With PBEsol, we obtain for CuAu-ordered GaAlAs2 (P-4m2) (-1.2% biaxial strain in the (110) plane) a unit-cell parameter a of 4.024 Å, a c of 5.613 Å, a ρ_calc of 4.507 g/cm^3, a mean NN distance of 2.450 Å, a shortest As–neighbor distance in the first coordination shell of 2.448 Å and a distance from As to its farthest first-shell neighbor of 2.458 Å.
In experiments on SrCl2 (Fm-3m) at ambient pressure, the C11 is 70.2 GPa and the C44 is 9.72 GPa (195 K, ultrasonic pulse echo). In experiments on SrCl2 (fluorite, Fm-3m) at ambient pressure, the shear modulus is 14.41 GPa (298 K, Hill average of single-crystal constants, Brillouin scattering elastic constants) and the C12 is 16 GPa (single crystal, 300 K, ultrasonic). With PBEsol, we obtain for fluorite-type SrCl2 (at p = 1 GPa) a G_Hill of 15.69 GPa, a polycrystalline Young's modulus (Hill) of 41.94 GPa, a C11 of 78.85 GPa, a C12 of 24.77 GPa and a C44 of 10.72 GPa.
As measured, PtS (tetragonal, B17, P42/mmc) at ambient pressure has an optical gap of 0.8 eV (polycrystal). With PBEsol, we obtain for cooperite (PtS) (at p = 10 GPa) a calculated E_gap of 0.53 eV.
With AMSET in r²SCAN with spin-orbit coupling, we obtain for rhombohedral AcRbO2 (R-3m, no. 166) (temperature: 300, carriers: holes, doping: 19) a Seebeck coefficient calculated with AMSET at room temperature and a hole concentration of 10¹⁹ cm⁻³ of 380 μV/K.
Calculations on La3HoO4Te2 (P4mm) with r2SCAN yield an enthalpy of formation of -3.28 eV/atom.
Calculations on tetragonal TiHf3H8 (I4/mmm, no. 139) with TPSS yield an average DOS within approximately ±0.4 eV of the Fermi level of 0.249 states/eV per atom.
Experimentally, unstrained SnS2 (berndtite, P-3m1) has a band gap of 2.1 eV. Calculations on 2H-SnS2 ((0001) plane strained biaxially by -1.5%) with PBE+D3(BJ) yield a calculated E_gap of 1.34 eV.
Calculations on K2TlSn3As3 (P3m1) with r2SCAN yield a ρ_calc of 5.11 g/cm^3, an energy relative to the most stable decomposition products of 39 meV atom⁻¹, a cohesive energy (E_coh) of 2.80 eV/atom and a D(E_F) of 0.15 per eV per atom.
With PBEsol, we obtain for tetragonal VHfSi (P4/nmm, no. 129) a square-wire resistivity ρ (w = 8 nm, T = 300 K) of 31.5 μΩ cm.
Calculations on orthorhombic Ag2Rb2SeS (Amm2, no. 38) with r²SCAN+rVV10 yield a net spin moment of 0.00 μB per atom.
With r²SCAN+rVV10, we obtain for Pb(SCN)2 (C2/c) a compression modulus of 33 GPa.
With r²SCAN+rVV10, we obtain for tetragonal Cu4Sc2As5 (I4/mmm, no. 139) a V/N of 16.2 A^3/atom.
Calculations on Li2Mg2TeO6 (C2/m) with r2SCAN yield a low-frequency dielectric constant of 11.7.
With r²SCAN+U+rVV10, we obtain for monoclinic MnSbF8 (P2_1, no. 4) a ρ_calc of 4.42 g/cm^3 and an energy relative to the most stable decomposition products of 4 meV atom⁻¹.
In the lab, Cr3Ge (Pm-3n) shows a density of 7.28 g/cm³ (cubic) and a = 4.63 Å (A15). With PBEsol, we obtain for Cr3Ge (Pm-3n) a ρ_calc of 8.182 g/cm^3, a mean NN distance of 2.330 Å, a unit-cell parameter a of 4.527 Å and an average distance from the Ge site to its 12 nearest neighbors of 2.531 Å.
Calculations on orthorhombic NbScDy2O7 (Imma, no. 74) with r2SCAN yield a ρ_calc of 6.93 g/cm^3 and an energy relative to the most stable decomposition products of 49 meV atom⁻¹.